Compound & Space group & Case & Theory & Remark & Result & expt. \\
\hline
MnCoGe & P-62m & - & DFT (PBEsol) & - & elastic modulus C$_{13}$ 158.6 GPa; elastic modulus C$_{33}$ 224.2 GPa; elastic modulus C$_{44}$ 93.00 GPa; largest local spin magnetic moment μ$_{spin}$ 3.118 μ_B; isotropic Poisson ratio (VRH) 0.337; aggregate compressional wave velocity V$_P$ 5.558 km/s & MnCoGe (hexagonal Ni2In-type, P63/mmc): ordered moment 2.4 μB (for Mn, NMR) \\
Ga$_3$LaBaO$_7$ & Cmm2 & - & an estimate of Ce³⁺'s light (PBEsol ΔSCF and a learned potential's force constants) & - & estimated Ce³⁺ Stokes shift 0.23 eV; est. emission FWHM per band (Ce³⁺ doublet, 300 K) 200 meV & - \\
CuRhSrSb$_2$ & P4/nmm & - & r2SCAN meta-GGA & - & cell volume per atom 22.3 Å3/atom & - \\
Fm-3m Cu(100) on I4/mmm Ca4Bi2O(001) & - & - & r²SCAN+rVV10 & this method failed a lab check: work of separation & work of separation 1.27 J m-2 & - \\
GaTa$_3$C$_2$ & P6$_3$/mmc & - & r2SCAN meta-GGA & - & cell volume per atom 13.1 Å3/atom & - \\
CuGeF$_5$ & Immm & - & r2SCAN meta-GGA & has imaginary modes & maximum imaginary frequency in the phonon spectrum (given as negative) -65 cm^-1 & - \\
Sc$_4$Cu$_4$K$_2$S$_9$ & C2/m & - & r²SCAN shifted to the HSE06 gap & - & calculated absorption onset energy minus bandgap 0.53 eV; optical absorption edge at 10 μm⁻¹ (direct transitions only) 2.90 eV; 589 nm absorption coefficient due to k-conserving transitions 0.89 per μm; ideal solar cell efficiency for a 0.5 μm thick absorber with direct absorption only 13.5 % & - \\
C$_{13}$H$_6$F$_5$NO$_2$ & P$\bar{1}$ & - & r²SCAN+rVV10 & - & energy separation between the two highest valence bands 0.00 eV & - \\
C$_8$H$_{14}$N$_4$NiO$_8$ & C2/c & - & r²SCAN+rVV10 & - & effective hole mass along a direction tilted 3° from the normal to the b–c plane 7.2 m_0; hole effective mass m$_h$* at 3° from [001] 15 m_0; m*$_h$,b 28 m_0 & - \\
FeSi2 & P4/mmm & -1% uniaxial strain along [001] & r2SCAN meta-GGA & without LO-TO splitting & top zone-centre optical mode 577 cm^-1 & - \\
In$_3$Ag$_{12}$Cu & P4/mmm & - & r2SCAN meta-GGA & - & reflectivity at 450 nm 65 %; reflectivity at 550 nm 83 %; reflectivity at 633 nm 88 %; reflectivity at 650 nm 88 % & - \\
2H-molybdenum diselenide & - & - & r²SCAN+D4 & - & a-axis length 3.334 Å; cell parameter along the c axis 13.119 Å & a = 3.285, c = 12.921 Å (2H, XRD) \\
SrBa$_2$Cs$_2$O$_4$ & C2/m & - & r²SCAN+rVV10 & - & formation enthalpy -2.16 eV atom⁻¹ & - \\
SnFe$_2$CdAg$_4$O$_8$ & C2/m & - & HSE06 hybrid DFT & - & largest atomic magnetic moment 4.08 μ_B; magnetisation μ$_{0M}$ 0.00 T; energetic preference for ferromagnetism over the lowest-lying alternative ordering -9 meV per magnetic atom & - \\
Ca2GeO4 & Pnma & - & r2SCAN meta-GGA & - & bulk modulus B$_0$ 92 GPa & - \\
HgPdGd & P$\bar{6}$2m & - & r2SCAN meta-GGA & - & electronic density of states at the Fermi level N(E$_F$) 0.63 per eV per atom & - \\
D022 tantalum trialuminide & - & - & r2SCAN meta-GGA & without LO-TO splitting & top zone-centre optical mode 369 cm^-1 & - \\
PrMnGeO5 & P-1 & - & r²SCAN+U & - & average Bader charge of Pr 2.29 e; average Bader charge of Mn 1.87 e; average Bader charge of Ge 2.42 e; average Bader charge of O -1.32 e & - \\
Sn$_2$BiAgSe$_4$ & P2/m & - & r²SCAN+rVV10 & - & cell volume per atom 25.6 Å3/atom & - \\
CoGeO3 & C2/c & - & r²SCAN+U & - & stiffness matrix element C$_{11}$ 224 GPa; stiffness matrix element C$_{12}$ 92.8 GPa; stiffness matrix element C$_{13}$ 90.6 GPa; stiffness matrix element C$_{22}$ 193 GPa; stiffness matrix element C$_{23}$ 113 GPa; stiffness matrix element C$_{33}$ 259 GPa & - \\
KNaS & Pnma & - & HSE06 hybrid DFT & - & cell volume per atom 35.0 Å3/atom & - \\
RhTa$_8$ & I4/mmm & - & r2SCAN meta-GGA & - & width of the hyperbolic region 0.00 eV; average interband contribution to Im(ε) in the 800–2500 nm range 53 & - \\
ordered HfSe$_{1.75}$Te$_{0.25}$ & P3m1 & (0001) biaxial strain, ε = -1.5% & TASK & - & calculated energy band gap 0.00 eV & - \\
Ag$_4$Pt & C2/m & - & r2SCAN meta-GGA & metallic, and in good metals electrons carry most of the heat & B/G ratio 3.51; speed of longitudinal sound waves 3.75 km/s; speed of sound (transverse waves) 1.70 km/s; Debye velocity 1.92 km/s; Debye characteristic temperature 223 K; lower limit of lattice thermal conductivity 0.61 W m⁻¹ K⁻¹ & - \\
Bi4Ge3O12 & I-43d & on the r2SCAN structure & HSE06 hybrid DFT & - & calculated energy band gap 4.96 eV & band gap 4.1 eV (eulytite, 298 K, approximate value) \\
TaScGe & P4/nmm & - & r2SCAN meta-GGA & - & G-modulus 52.6 GPa; Young's modulus of elasticity 139 GPa; Poisson coefficient 0.32; ρ 8.72 g cm⁻³; bulk modulus under hydrostatic loading 127 GPa; universal anisotropy index (5G_V/G$_R$ + K$_V$/K$_R$ − 6) 5.9 & - \\
Co$_2$FeAl (110) [Fm$\bar{3}$m] on PbBi$_2$S$_4$ (001) [Pnma] & - & - & r²SCAN+rVV10 & this method failed a lab check: work of separation & work of separation 1.91 J m-2 & - \\
In4NP3 & Pmm2 & - & r2SCAN meta-GGA & - & a-axis length 4.007 Å; b-axis length 8.098 Å; cell parameter along the c axis 5.626 Å & - \\
ordered Mg$_{0.5}$Cd$_{0.5}$S & P3m1 & neutral interstitial Mg (Mg$_{i}$), supercell size: 32 atoms, reference: pure elements & HSE06 hybrid DFT & - & E$_f$ 1.63 eV & - \\
AlB$_3$N$_4$ & P$\bar{4}$3m & - & r2SCAN meta-GGA & - & bulk modulus B$_0$ 321 GPa & - \\
Ir$_4$CoV$_5$ & P4/mmm & - & r²SCAN + SOC & - & m$_{orb}$(Co) for M ∥ c 0.046 μ_B; m$_{orb}$(Co) for M ∥ a 0.044 μ_B & - \\
SnZnPr & Pnma & - & r2SCAN meta-GGA & - & formation enthalpy -0.64 eV atom⁻¹ & - \\